Compound & Symmetry & System & experimental value & Functional & Remark & Result \\
\hline
GaAlCl4 & Pnna & - & - & r²SCAN+rVV10 & - & bulk modulus 16 GPa \\
LaScCu2As4 (lanthanum scandium copper arsenide) & P4mm & - & - & r²SCAN & - & reflectance (450 nm) 48 %; reflectance (550 nm) 46 %; reflectance (633 nm) 46 %; reflectance (650 nm) 47 % \\
BaCoNb2O8 & P-1 & - & - & r²SCAN+U & - & elastic constant (C11) 71.5 GPa; elastic constant (C12) 27.1 GPa; elastic constant (C13) 35.9 GPa; elastic constant (C22) 143 GPa; elastic constant (C23) 31.6 GPa; elastic constant (C33) 103 GPa \\
TaSe2 (tantalum diselenide) & P-1 & - & TaSe2 (P63/mmc): volume = 21.58 Å³/atom (diffraction) & r²SCAN+rVV10 & - & volume 22.2 Å³ per atom \\
Na4AgAt5 & R-3m & - & - & r²SCAN+rVV10 & - & field gradient Vzz (Ag) 0.76 ×10²¹ V/m²; field gradient's asymmetry (Ag) 0.00 \\
CaSeO4 (calcium selenate) & P2_1/c & - & - & r²SCAN & - & electron mass (at 16° from c) 0.58 m_e; electron mass (along b) 0.59 m_e; electron mass (at 16° from the normal to the bc plane) 0.74 m_e \\
C7H5O2Cl & P21 & - & - & r²SCAN+rVV10 & - & theoretical band gap 2.64 eV \\
SrLi2InGe (strontium lithium indium germanide) & I4mm & - & - & PET-OMAD-S (machine-learned potential) & - & elastic constant C44 22.61 GPa; Poisson's ratio (Hill average) 0.273; longitudinal speed of sound in a polycrystal 3.433 km/s; transverse speed of sound in a polycrystal 1.919 km/s; elastic Debye temperature 221.9 K \\
Ba-La-Ni-Ga compound BaLa2Ni4Ga2 & C2/m & - & - & r²SCAN & - & electrons per atom (filled shells, Ba 5p) 5.9; band centre from the Fermi level (filled shells, Ba 5p) -13.74 eV; electrons per atom (filled shells, La 5d) 2.3; band centre from the Fermi level (filled shells, La 5d) -2.02 eV; electrons per atom (filled shells, La 4f) 0.2; band centre from the Fermi level (filled shells, La 4f) -1.51 eV \\
Sr-Y-In compound SrYIn & P4/nmm & - & - & r²SCAN & - & shear modulus 15.1 GPa; Young's modulus 39.2 GPa; Poisson ratio 0.29; density 4.47 g/cm³; hydrostatic bulk modulus 31.2 GPa; universal anisotropy index 0.74 \\
Hf2AlSi2 (hafnium aluminum silicide) & Immm & biaxial ε∥ = +1.6%, (010) plane & - & vdW-DF3-opt2 & - & density of states within about 0.2 eV of the Fermi level 0.424 states/eV per atom \\
CoCr2TiO6 (cobalt chromium titanium oxide) & R3 & - & - & r²SCAN+U & - & bulk modulus 216 GPa \\
Sr-In compound SrIn2 & P6_3/mmc & - & - & r²SCAN & - & resistivity times mean free path along worst axis 203 ×10⁻¹⁶ Ω m² \\
C2H4Ba2F2O6S2 & P2_1/c & - & - & r²SCAN+rVV10 & - & electron effective mass 1.10 electron masses \\
Rb2Pb3Cl8 & C2/m & - & - & r²SCAN shifted to the HSE06 gap with spin–orbit coupling & - & refractive index at 589 nm (at 5° from a) 1.86; refractive index at 589 nm (nearly perpendicular to the ab plane) 1.88; refractive index at 589 nm (along b) 1.89 \\
ZnP3 (zinc phosphide) & Pmmn & T = 300 K & - & r²SCAN & metallic, and in good metals electrons carry most of the heat; the lattice part leaves out scattering by electrons, so may be too high & lattice thermal conductivity 13 W/(m K); isotopically pure lattice thermal conductivity 14 W/(m K); lattice thermal conductivity in 100 nm grains 6.7 W/(m K); lattice thermal diffusivity 6.8 mm²/s; isochoric heat capacity 1.93 MJ/(m³ K); heat capacity weighted anharmonic linewidth percent of frequency 1.2 \\